First-principles data

Crystal, Symmetry, System, Theory, Remark, Result, experiment
AsCa, No. 189, "silicon dopant on an arsenic site (SiAs), site 2e at 0 0 0.29, in the growth that favours it most", r2SCAN+rVV10 with HSE06 band edges, further charges may be stable, defect formation energy with EF halfway between the VBM and CBM 2.10 eV, -
margarite-2M1 (Al4CaH2O12Si2), -, -, DFT-r2SCAN, -, energy separation between the two highest valence bands 0.00 eV, -
Cu2MnZrTe4, Fmm2, -, DFT-r2SCAN, -, directionally averaged hole effective mass (harmonic mean) 1.155 mₑ; Voigt–Reuss–Hill shear modulus 11.45 GPa; Young's modulus (Voigt–Reuss–Hill average) 31.88 GPa; highest zone-center phonon frequency of the computed cell 225.7 cm^-1; highest spin moment of any atom 4.469 μB; ν (Hill average) 0.393, -
CrF6InSb, No. 1, 121Sb Mössbauer effect, r2SCAN+rVV10, -, Sb Mössbauer isomer shift with respect to InSb -7.14 mm/s; quadrupolar coupling constant at the Sb nucleus 13.83 mm/s; main component Vzz of the EFG tensor at Sb -31.5 ×10²¹ V/m²; asymmetry parameter η of the Sb EFG tensor 0.28, -
As4Ca2HfLa, No. 10, -, r2SCAN+rVV10, -, density of states at the Fermi level with spin-orbit coupling 0.51 per eV per atom, -
Ni3Si2, No. 63, -, DFT-r2SCAN, -, Ni 3d orbital occupancy per atom 8.9; EF-referenced center of mass of the occupied Ni 3d partial DOS -2.58 eV; Si 3p orbital occupancy per atom 3.0; EF-referenced center of mass of the occupied Si 3p partial DOS -4.99 eV, -
AuLaNi2Y, No. 38, 3 + 3 superlattice, DFT-PBEsol, -, cell volume per atom 19.5 Å³/atom, -
hafnia (HfO2), No. 29, nitrogen interstitial defect (N(i)), DFT-HSE06, further charges may be stable, emission FWHM at 300 K for electron capture in charge state 0 0.76 eV, -
wolframite-type nickel molybdate, -, -, mTASK, -, highest spin moment of any atom 1.740 μB, "NiMoO4 (C2/m): ordered moment = 1.45 μB (for Ni, 1.5 K, neutron powder diffraction)"
Ba3GeSe5, Pnma, -, r2SCAN+rVV10, -, E_hull 3 meV atom⁻¹; cohesive energy (E_coh) 4.47 eV atom⁻¹; crystallographic density Dx 5.27 g/cm3, -
beta-hafnium nitride iodide, -, -, r2SCAN+rVV10, -, cv at 298 K 0.197 J/g·K, -
ordered ScAgAl0.75In0.25, No. 44, -, PET-OMat-S (machine-learned potential), -, Voigt–Reuss–Hill shear modulus 40.54 GPa; Young's modulus (Voigt–Reuss–Hill average) 103.7 GPa; highest zone-center phonon frequency of the computed cell 295.3 cm^-1; enthalpy of mixing ΔH_mix from the P-6m2 end members ScAgIn and ScAgAl 4.046 meV atom⁻¹; ν (Hill average) 0.279; longitudinal wave velocity of the polycrystalline aggregate 4.818 km/s, -
"I-42d ZnSnP2(100) on P-4m2 AlInP2(001) [zincblende (100)], fit 3", -, -, r2SCAN+rVV10 with dielectric-dependent hybrid r2SCAN band edges, not checked against measurements, valence band offset (film relative to the substrate) 0.40 eV; conduction band offset (film relative to the substrate) -0.20 eV, -
Cl4FeTl2, No. 4, -, r2SCAN+U+rVV10, -, magnitude of the Fe spin magnetic moment with spin-orbit coupling 3.46 μB, -
BrCu2I2Rb, No. 11, -, r2SCAN+rVV10, -, average volume of rubidium atoms by Bader partitioning 29.4 Å^3; average volume of copper atoms by Bader partitioning 14.4 Å^3; average volume of iodine atoms by Bader partitioning 44.9 Å^3; average volume of bromine atoms by Bader partitioning 35.8 Å^3, -
Al4BAs3Sb2, Cm, -, MACE-MPA-0 (machine-learned potential), -, Voigt–Reuss–Hill shear modulus 31.25 GPa; Young's modulus (Voigt–Reuss–Hill average) 81.91 GPa; ν (Hill average) 0.311; empirically estimated Vickers hardness 4.718 GPa; longitudinal wave velocity of the polycrystalline aggregate 5.231 km/s; polycrystalline transverse sound velocity 2.741 km/s, -
Bi3O7Pt, No. 20, "(010) facet, terminated by a half-occupied layer of O over 2 Bi, a half-occupied layer of O and 4 O", DFT-r2SCAN, -, direction-averaged surface stress (tensile positive) 1.2 N/m, -
beta-silicon nitride, -, phosphorus–titanium complex (PSi–TiSi), PBE0, some electrons of P_Si–Ti_Si(-3) may be the host's own, binding energy (> 0 is attractive) for P(Si)′′ + Ti(Si)′ -> (P(Si)–Ti(Si))′′′ -0.01 eV, -
CsCuLaO3, No. 12, -, r2SCAN+U, -, magnetic moment 0.00 μB/atom, -
ordered Cs0.5Li0.5HgBr3, No. 148, -, r2SCAN+rVV10 shifted to the HSE06 gap, -, ordinary refractive index at 589 nm 1.97; index of refraction for c-polarized light (589 nm) 1.92, -
Ce2Li2O2TeS, Imma, -, MACE-MPA-0 (machine-learned potential), -, enthalpy of formation -2.30 eV atom⁻¹, -
Cr2B3, Cmcm, "+1% uniaxial strain along [010], other dimensions held", SevenNet-l3i5 (machine-learned potential), -, strain energy per atom 1.166 meV atom⁻¹; tension-positive uniaxial stress 4.706 GPa, -
rhombohedral molybdenum disulphide, -, "rhenium dopant on a molybdenum site (ReMo), in the growth that favours it most", r2SCAN+rVV10 with HSE06 band edges, -, formation energy E_f of the defect with charge +1 for a Fermi level at the top of the valence band 0.01 eV; formation energy E_f of the defect with charge 0 for a Fermi level at the top of the valence band 1.20 eV, -
CaSb4Te7, P-3m1, -, DFT-r2SCAN, -, B0 23 GPa, -